SrCd2As2 in C2/m was studied in PET-OMAD-S (machine-learned potential), where its volume equals 25 Å³/atom.

Within r²SCAN, silver monobromide in P6₃/mmc is found to have a volume of 24 Å³/atom. As measured, AgBr (Fm-3m) has a volume of 24.07 Å³/atom (diffraction).

ordered W₀.₆Mo₀.₄ in C2/m (biaxial ε∥ = +0.8%, (001) plane) was studied in GGA-PBEsol, where its volume equals 16 Å³/atom.

CuIr₃ in Pm3̄m was studied in GGA-PBEsol, where its volume equals 14 Å³/atom.

CsRb3H4 in Pm-3m was studied in PBE+D4, where its volume equals 28 Å³/atom.

Sc₄(SO₄)₅(S₂O₃) in P1 was studied in r²SCAN, where its volume equals 15 Å³/atom.

Within GGA-PBE, platinum in Fm3̄m is found to have a volume of 16 Å³/atom. Experimentally, it has a volume of 15.08 Å³/atom (diffraction).

Within r²SCAN+rVV10, Zr₂NCl₂ in R3̄m is found to have a volume of 18 Å³/atom.

sodium indate in R3̄m (biaxial ε∥ = +2.4%, (0001) plane) was studied in LDA, where its volume equals 12 Å³/atom.

Within GGA-PBEsol, tetragonal PbTiO3 in P4mm (-2.4% biaxial strain in the (001) plane) is found to have a volume of 13 Å³/atom. Experimentally, unstrained PbTiO3 (P4mm) has a volume of 12.66 Å³/atom (90 K, diffraction).

Within HSE06+D3, PbMg₂I₆ in P3̄1m is found to have a volume of 36 Å³/atom.

InAlSiO₄ in P6₃ was studied in HSE, where its volume equals 15 Å³/atom.

pyrite-type magnesium ditelluride was studied in PET-OMAD-S (machine-learned potential), where its volume equals 29 Å³/atom. Experimentally, it has a volume of 28.89 Å³/atom (diffraction).

Within r²SCAN, YMg₂Ga in Cmcm is found to have a volume of 23 Å³/atom.

Within r²SCAN+rVV10, cubic germanium(II) selenide is found to have a volume of 22 Å³/atom. In experiments on GeSe (Pnma), the volume is 22.91 Å³/atom (diffraction).

LaTi₂O₅F in Cm was studied in GGA-PBEsol, where its volume equals 13 Å³/atom.